With DFT (r2SCAN), we obtain for MgCoGe in Pnma a mass density of 5.91 g/cm³, a cohesive energy of the solid of 3.63 eV per atom and a DOS(E_F) of 0.578 per eV per atom.

Calculations on AlB2-type YB2 in P6/mmm (-1.5% biaxial strain in the (10-10) plane) with DFT (r2SCAN) yield a lowest zone-centre optic mode frequency (negative when imaginary) of 367.1 cm^-1, an electron-phonon coupling parameter of 0.406 and an electron mean free path at 300 K of 10.18 nm.

Calculations on strontium silver antimonide (SrAgSb) in P6₃/mmc (temperature: 600, bands: hse06, carriers: electrons, doping: 19) with phonons at Γ and the response to a field (r2SCAN) yield a static permittivity entered in the AMSET transport calculation of 22.7 and an effective polar phonon frequency in energy units of 14 meV.

Calculations on a (001) film of PbS (about 12 Å thick, with Hg for the outermost Pb) with rev-vdW-DF2 yield a vacuum work function of 5.6 eV.

With DFT (r2SCAN), we obtain for NOPTh₂ in Amm2 a hole effective mass in the heaviest direction of 2.71 mₑ, a hole density-of-states effective mass of 0.95 mₑ, an energy separation to the next band at the valence band maximum of 0.26 eV and a minimum splitting between the top two valence bands near the VBM of 0.17 eV.

Calculations on GaN in P3m1 with r2SCANh yield a net magnetic moment μ of 0.0 μB per atom.

Calculations on Ge₂LaSi₂ in P3̄m1 with DFT (PBEsol) yield a cell volume per atom of 21 Å^3/atom.

Calculations on ordered Sn₀.₅Si₀.₅O₂ in I4̄ with DFT (PBE) yield a m_e* of 0.63 mₑ.

Calculations on In(HCO₂)₂(OH) in I4̄2d with DFT (r2SCAN) yield a cell volume per atom of 11 Å^3/atom. Experiment gives In(HCO2)2(OH) (I-42d) a volume of 10.66 Å³/atom (298 K, diffraction).

Calculations on zirconium tin sulfide (ZrSnS₄) in P2/m with r2SCAN+rVV10 yield a mass density of 4.05 g/cm³, a signed distance to the hull of all other phases (positive above) of 66 meV/atom and a cohesive energy of the solid of 4.72 eV per atom.

With DFT (PBE), we obtain for lithium barium silicide (Li₂BaSi) in Pmmn a mass density of 3.02 g/cm³, a signed distance to the hull of all other phases (positive above) of -17 meV/atom, a cohesive energy of the solid of 2.70 eV per atom and a DOS(E_F) of 0.116 per eV per atom. Measurements on Li2BaSi (Pmmn) find a density of 2.95 g/cm³ (experimental).

With r2SCAN+rVV10, we obtain for barium pernitride (BaN₂) in C2/c (wavelength: 633, thickness: 10) a minimum principal-axis plasma energy ħω_p,min of 1.84 eV, a transparency bandwidth above the lowest plasmon energy of 0.18 eV, a reflectance R at λ = 633 nm of 60 %, a Q_LSP (−ε′/ε″) at 633 nm of 3.26, a lightness L* of 81 and a colour coordinate a* of -6.